Computed values

At the GGA-PBEsol level, ordered Zr0.5Ti0.5C [P4/nmm] (2/2 superlattice) shows a formation energy of -0.9 eV/atom.
According to MACE-MPA-0 (machine-learned potential), SbGaNAs [Pmm2] (remark: doubtful: it relaxed to a cell whose proportions differ from the given one's by over 8%) has a lowest optical phonon at the zone centre (negative if imaginary) of -99.54 cm⁻¹.
According to r²SCAN, SrLa4Ti4O15 [P3c1] has a bulk modulus of 163 GPa.
According to r²SCAN, LiAlSi [F-43m] (remark: doubtful: it includes the strain energy of another functional's geometry) has a formation energy of -0.3 eV/atom.
At the r²SCAN level, LaZn2Ga2 [P4/nmm] shows a density of 6.97 g/cm³, an energy above competing phases of 17 meV/atom, a cohesive energy of 3.08 eV/atom and a states at Fermi level of 0.29 per eV per atom.
According to r2SCAN+rVV10, La2IrAs [I4_1/amd] has a calculated least direct gap of 0.75 eV.
According to r²SCAN, MgIn2Se4 [P-42m] has a static dielectric constant of 9.
At the GGA-PBEsol level, La4Pt3 [I-43d] shows a formation energy of -1.0 eV/atom.
At the r2SCAN+rVV10 level, SnO2 [P-3m1] shows a density of 6.34 g/cm³ and a cohesive energy of 4.77 eV/atom. Measurements on SnO2 (P42/mnm) find a density of 7 g/cm³ (288 to 298 K) and a cohesive energy of 4.7714 eV per atom (enthalpy of atomisation at 298.15 K).
At the r2SCAN, for the best-conducting or the mean polarisation level, Cu2BeAl [Fm-3m] shows an energy of the lowest plasmon for the best-conducting or the mean polarisation of 1.86 eV.
At the r2SCAN, averaged at 300 K level, SbSeI [Pnma] shows a mean hole mass of 1.06 mₑ.
According to HSE06@PBE, the (010) surface of HfSnO4 [Cmmm] (13.8 Å film) has a calculated smallest direct gap of 3.538 eV.
According to MS2, sphalerite-type CdTe has a volume of 34 Å³/atom. When it is measured, the volume is 34.01 Å³/atom (diffraction).
According to SevenNet-0 (machine-learned potential), NaPCO [R3m] (remark: without LO-TO splitting) has a highest zone-center phonon frequency of 1851 cm-1.
At the r2SCAN+rVV10 level, ZnBr2 [P3121] shows a density of 4.34 g/cm³ and a cohesive energy of 2.53 eV/atom. As measured, ZnBr2 (I41/acd) has a density of 4.21 g/cm³ (298 K) and a cohesive energy of 2.36 eV per atom (heats of formation).
At the r²SCAN level, YNiSn [Pnma] shows a density of 7.28 g/cm³, an energy above competing phases of -41 meV/atom, a cohesive energy of 4.72 eV/atom and a states at Fermi level of 0.52 per eV per atom.